{"formula": "Bi2 O2 Te1", "sg": "I4/mmm", "xc": "DFT (LDA)", "volume [Å³ per atom]": 19.5}
{"formula": "Hf1 Zr3 (20-21)", "sg": "P6_3/mmc", "xc": "DFT-r2SCAN", "adsorption energy of whole H2O in r2SCAN [eV]": -0.98}
{"formula": "Co1 Y1 (21-30)", "sg": "P6_3/mmc", "xc": "DFT-r2SCAN", "surface energy [J/m²]": 1.41}
{"formula": "Pb5 S6 Sr1", "sg": "C2/m", "xc": "r2SCAN+SOC", "formation energy [eV per atom]": -0.88}
{"formula": "amorphous Nb45Hf44Ta11 oxide", "xc": "r2SCAN+rVV10", "remark": "a learned potential made the glass; this method failed its lab check; its conductivities tend to be low", "Allen-Feldman thermal conductivity at 300 K [W/(m K)]": 0.759, "thermal diffusivity at 300 K [mm²/s]": 0.321}
{"formula": "Al1 Sc2 Y1", "sg": "Immm", "xc": "DFT-r2SCAN", "states at the Fermi level per eV per atom of its element (Y 4d)": 1.22, "states at the Fermi level per eV per atom of its element (Sc 3d)": 1.08, "states at the Fermi level per eV per atom of its element (Al 3p)": 0.30}
{"formula": "LiAu2", "sg": "Cmcm", "xc": "DFT-r2SCAN", "volume [Å³ per atom]": 16.1}
{"formula": "ZnAl2O4 spinel", "case": "+3.6% biaxial strain in the (111) plane", "xc": "DFT-HSE06", "lattice constant a [Å]": 8.238, "density [g/cm³]": 4.365, "mean distance to the nearest neighbour [Å]": 1.940, "shortest distance from Al to its first shell of neighbours [Å]": 1.932, "longest distance from Al to its first shell of neighbours [Å]": 1.965, "strain normal to the (111) plane [%]": -1.879, "measured": "unstrained ZnAl2O4 (gahnite, Fd-3m): density 4.62 g/cm³ (298 K, specific gravity); unstrained ZnAl2O4 (spinel, Fd-3m): a = 8.09 Å"}
{"formula": "Ru1 Sb2 Sc1", "sg": "P4/nmm", "xc": "DFT-r2SCAN", "mean Bader basin volume (Sc) [Å³]": 11.9, "mean Bader basin volume (Ru) [Å³]": 19.3, "mean Bader basin volume (Sb) [Å³]": 26.6}
{"formula": "C8H36N4O16P4", "sg": "P-1", "xc": "r2SCAN+rVV10", "volume [Å³ per atom]": 8.3, "measured": "volume 8.66 Å³/atom (296 K, diffraction)"}
{"formula": "Ba1 Ca1 P2 Zn1", "sg": "Cmc2_1", "case": "Ca-site Li (Li_Ca), in the growth that favours it most", "xc": "r2SCAN+rVV10 with HSE06 band edges", "formation energy with Fermi level in mid gap [eV]": 0.54}
{"formula": "YAG (Y3Al5O12)", "sg": "Ia-3d", "case": "Fe on Y's site", "xc": "r2SCAN with HSE06 band edges", "unpaired electrons (charge +1)": 4, "unpaired electrons (charge 0)": 5, "unpaired electrons (charge -1)": 4}
{"formula": "Cr3Ga", "sg": "Pm-3n", "case": "(111) surface, ending in half a plane of Cr over Ga", "xc": "DFT-r2SCAN", "surface energy [J/m²]": 1.93}
{"formula": "Mg1 Rh3 Zn2", "sg": "P-3m1", "xc": "DFT-r2SCAN", "volume [Å³ per atom]": 13.7}
{"formula": "Ba1 Ga2 Rh2", "sg": "I4/mmm", "xc": "DFT-r2SCAN", "field gradient Vzz (Ga) [×10²¹ V/m²]": 3.15, "field gradient's asymmetry (Ga)": 0.00, "quadrupole coupling size (Ga) [MHz]": 13.0, "highest NQR line (Ga) [MHz]": 6.52}
{"formula": "amorphous Si78Ge12Al10 oxide", "xc": "r2SCAN+rVV10", "remark": "a learned potential made the glass", "Cahill-Pohl minimum thermal conductivity at 300 K [W/(m K)]": 0.98, "Cahill-Pohl minimum thermal conductivity at high temperature [W/(m K)]": 1.1, "longitudinal speed of sound [km/s]": 5.48, "transverse speed of sound [km/s]": 3.35}
{"formula": "C14H11ErN2O11", "sg": "P-1", "xc": "r2SCAN+rVV10", "electron mass (at 22° from [01−1]) [m_e]": 3.2, "electron mass (at 21° from [111]) [m_e]": 7.4, "electron mass (at 22° from the normal to the bc plane) [m_e]": 11}
{"formula": "Al1 Na1 Te2", "sg": "P-3m1", "xc": "BEEF-vdW", "formation energy [eV per atom]": -0.61}
{"formula": "Cd3 Mg2 S1 Se4", "sg": "Imm2", "xc": "DFT-PBEsol", "bulk modulus [GPa]": 52}
{"formula": "AgAl3As2Se2", "sg": "P-4m2", "case": "electrons", "xc": "HSE06 + spin-orbit coupling", "Seebeck coefficient at 300 K (doping 1e+18 per cm³) [μV/K]": -269, "Seebeck coefficient at 300 K (doping 1e+19 per cm³) [μV/K]": -115, "Seebeck coefficient at 300 K (doping 1e+20 per cm³) [μV/K]": -74}
{"formula": "La2MgSn9", "sg": "P4/mmm", "xc": "DFT-r2SCAN", "interband ε2 (0.5 eV)": 171, "interband ε2 (0.75 eV)": 112, "interband ε2 (1 eV)": 73, "interband ε2 (1.25 eV)": 49, "interband ε2 (1.5 eV)": 34, "interband ε2 (2 eV)": 21}
{"formula": "Au1 Nb3 Ta4", "sg": "Pmmm", "xc": "DFT-r2SCAN", "width of hyperbolic range [eV]": 0.00, "mean interband ε2 from 800 to 2500 nm": 61}
{"formula": "C1 Pd1", "sg": "P-3", "xc": "r2SCAN+rVV10", "density [g/cm³]": 8.20, "energy above competing phases [meV/atom]": 89, "cohesive energy [eV/atom]": 5.99, "states at Fermi level [per eV per atom]": 0.66}
{"formula": "Cr1 Mo3 Ru2", "sg": "R-3m", "case": "+2.4% biaxial strain in the (11-20) plane", "xc": "TM", "volume [Å³ per atom]": 15.0}